{"compound": "triclinic RbNaCuBr4", "space_group": "P-1", "method": "r²SCAN+U+rVV10", "minimum Cu–Br interatomic distance [Å]": 2.36, "minimum Na–Br interatomic distance [Å]": 2.87, "minimum Rb–Br interatomic distance [Å]": 3.44}
{"compound": "monoclinic PdGeSeS2", "space_group": "C2/m", "system": "electron transport", "method": "r²SCAN+SOC", "Seebeck coefficient at 600 K and a carrier concentration of 1e+18 cm⁻³ [uV/K]": -597, "Seebeck coefficient at 600 K and a carrier concentration of 1e+19 cm⁻³ [uV/K]": -400, "Seebeck coefficient at 600 K and a carrier concentration of 1e+20 cm⁻³ [uV/K]": -218, "Seebeck coefficient at 600 K and a carrier concentration of 1e+21 cm⁻³ [uV/K]": -97}
{"compound": "MgAl3", "space_group": "Pm-3m", "method": "r²SCAN", "volume per atom [Å³/atom]": 17}
{"compound": "TiVCAs", "space_group": "P-3m1", "method": "r²SCAN", "C11 [GPa]": 337, "C12 [GPa]": 113, "C13 [GPa]": 133, "C33 [GPa]": 362, "C44 [GPa]": 177, "C14 [GPa]": -4.3}
{"compound": "orthorhombic SrZnGa", "space_group": "Imm2", "method": "r²SCAN", "λep": 0.454, "conduction-electron mean free path at 300 K [nm]": 5.846}
{"compound": "orthorhombic Ca2MgN2", "space_group": "Cmc2_1", "system": "(001) slab", "method": "r²SCAN", "remark": "may be polar", "γ_surf [J m⁻²]": 1.1}
{"compound": "trigonal CaMnBeP2", "space_group": "P-3m1", "method": "HSE06", "calculated direct gap Eg^dir [eV]": 1.39}
{"compound": "trigonal ZnRe2O8", "space_group": "P-3m1", "method": "r²SCAN+rVV10", "magnitude of the Re quadrupole coupling constant [MHz]": 81.2, "highest Re NQR frequency [MHz]": 24.4}
{"compound": "monoclinic PdS2O7", "space_group": "P2_1/c", "system": "300 K", "method": "r²SCAN", "isochoric heat capacity Cv [MJ/(m³ K)]": 2.03}
{"compound": "monoclinic Ca4PS2Br", "space_group": "P2/m", "method": "r²SCAN", "energy above hull (E_hull) [meV per atom]": 45, "atomisation energy per atom [eV per atom]": 4.46, "crystal density [g/cm^3]": 2.82}
{"compound": "tetragonal MgIn2SnAs4", "space_group": "I-42m", "system": "(102) slab", "method": "r²SCAN+rVV10", "γ_surf [J m⁻²]": 0.7}
{"compound": "rhombohedral AgSbSe2", "space_group": "R-3m", "method": "r²SCAN+rVV10", "net magnetic moment μ [Bohr magnetons per atom]": 0.0}
{"compound": "NbNi2Rh6", "space_group": "C2/m", "method": "r²SCAN", "Nb 4d electron count per atom (filled states)": 4.1, "occupied Nb 4d band centre relative to EF [eV]": -3.16, "Ni 3d electron count per atom (filled states)": 8.7, "occupied Ni 3d band centre relative to EF [eV]": -1.90, "Rh 4d electron count per atom (filled states)": 8.2, "occupied Rh 4d band centre relative to EF [eV]": -2.97}
{"compound": "tetragonal Mg5Ga4Ge", "space_group": "P4/mmm", "method": "r²SCAN", "compression modulus [GPa]": 55}
{"compound": "hexagonal CaNi5", "space_group": "P6/mmm", "method": "r²SCAN", "σ_abs/V for a small spherical nanoparticle in water at λ = 400–700 nm [μm²/μm³]": 18, "σ_abs/V for a small spherical nanoparticle in water at λ = 700–1350 nm [μm²/μm³]": 4.7}
{"compound": "monoclinic Ba2Cd(BO3)2", "space_group": "C2/m", "method": "r²SCAN", "average net Bader charge per Ba atom [e]": 1.62, "average net Bader charge per Cd atom [e]": 1.37, "average net Bader charge per B atom [e]": 2.39, "average net Bader charge per O atom [e]": -1.56}
{"compound": "orthorhombic CrOCl", "space_group": "Pmmn", "method": "revTPSS", "remark": "it relaxed far from the starting structure", "a [Å]": 3.170, "cell length b [Å]": 3.883, "lattice parameter c [Å]": 9.460, "measured": "a = 3.179 Å (on the paper's own axes)"}
{"compound": "orthorhombic NiPtGe2", "space_group": "Pmc2_1", "method": "r²SCAN", "average net Bader charge per Ni atom [e]": -0.10, "average net Bader charge per Pt atom [e]": -0.68, "average net Bader charge per Ge atom [e]": 0.39}
{"compound": "triclinic C10H16Li4N2O10", "space_group": "P-1", "method": "r²SCAN+rVV10 shifted to the HSE06 gap", "energy at which direct absorption first reaches 1 per micrometre [eV]": 6.14, "calculated absorption threshold measured from the band-gap energy [eV]": 0.05, "energy at which direct absorption first reaches 10 per micrometre [eV]": 7.54, "absorption coefficient at 589 nm from direct transitions [per μm]": 0.00, "limiting efficiency of a 0.5-micrometre-thick solar cell based on the direct absorption spectrum [%]": 0.0}
{"compound": "xenotime YPO4", "method": "PBEsol", "compression modulus [GPa]": 147, "measured": "bulk modulus 149 GPa (zircon, 300 K, synchrotron powder XRD)"}
{"compound": "NiAs-type MnAs", "method": "r²SCAN", "E_form [eV per atom]": -0.4, "measured": "formation enthalpy -56.91 kJ/mol (powder)"}
{"compound": "Al0.6B0.4O1.09N0.27/4H-SiC gate stack", "method": "r²SCAN", "remark": "a learned potential made the glass", "gate dielectric density [g/cm^3]": 2.444, "insulator ε∞": 2.630}
{"compound": "tetragonal RbCdBrCl2", "space_group": "P4/mmm", "method": "r²SCAN+rVV10", "electron effective mass [m_e]": 0.25}
{"compound": "LaAlTe3", "space_group": "C2/m", "method": "r²SCAN+rVV10", "energy above hull (E_hull) [meV per atom]": 68, "atomisation energy per atom [eV per atom]": 4.23, "crystal density [g/cm^3]": 5.55, "DFT+SOC formation energy [eV per atom]": -1.129}
{"compound": "RuRh2Pt", "space_group": "I4/mmm", "system": "(100) surface, 9.5 Å film", "method": "PBEsol", "γ_surf [J m⁻²]": 2.9}
{"compound": "a-Si0.91Ti0.09O1.24N0.51", "method": "HSE06", "remark": "a learned potential made the glass", "calculated E_gap (incl. tail states) [eV]": 3.266}
{"compound": "tetragonal FeIr5In4", "space_group": "P4/mmm", "method": "r²SCAN", "fractional change in magnetic moment per fractional change in volume": 0.53, "bulk modulus −V(∂P/∂V) [GPa]": 205}
{"compound": "tetragonal LaMgSi", "space_group": "P4/nmm", "method": "r²SCAN", "mean Bader basin volume V_Bader of La [Å3]": 27.0, "mean Bader basin volume V_Bader of Mg [Å3]": 6.9, "mean Bader basin volume V_Bader of Si [Å3]": 39.2}
{"compound": "tetragonal NaZnAs", "space_group": "P4/nmm", "method": "r²SCAN", "magnitude of the Zn quadrupole coupling constant [MHz]": 2.71, "highest Zn NQR frequency [MHz]": 0.813, "Vzz(As) [×10²¹ V/m²]": 0.93, "(Vxx − Vyy)/Vzz at the As site": 0.00, "magnitude of the As quadrupole coupling constant [MHz]": 6.99, "highest As NQR frequency [MHz]": 3.50}
{"compound": "rhombohedral CaLa2Ni9", "space_group": "R3m", "method": "r²SCAN", "plasma frequency ωp [eV]": 2.41, "square root of the mean-square Fermi velocity [×10⁵ m/s]": 2.31, "ρ0λ product [×10⁻¹⁶ Ω m²]": 20.8, "plasma frequency along the direction where it is lowest [eV]": 2.12, "max. plasma freq. [eV]": 2.55, "best-axis ρλ [×10⁻¹⁶ Ω m²]": 19.1}
{"compound": "rhombohedral Ba9Y2Si6O24", "space_group": "R-3", "method": "r²SCAN", "energy above hull (E_hull) [meV per atom]": 5, "atomisation energy per atom [eV per atom]": 6.33, "crystal density [g/cm^3]": 5.05}
{"compound": "monoclinic Li3Dy2TmSe6", "space_group": "C2/m", "method": "r²SCAN", "remark": "4f levels left out", "calculated energy band gap [eV]": 2.0}